Table 7. Electron affinity of some elements
Element	EA (kJ/mol)
Ti	7.3
Ba	14
Kr	unbound
O	141
Ni	112
Ta	32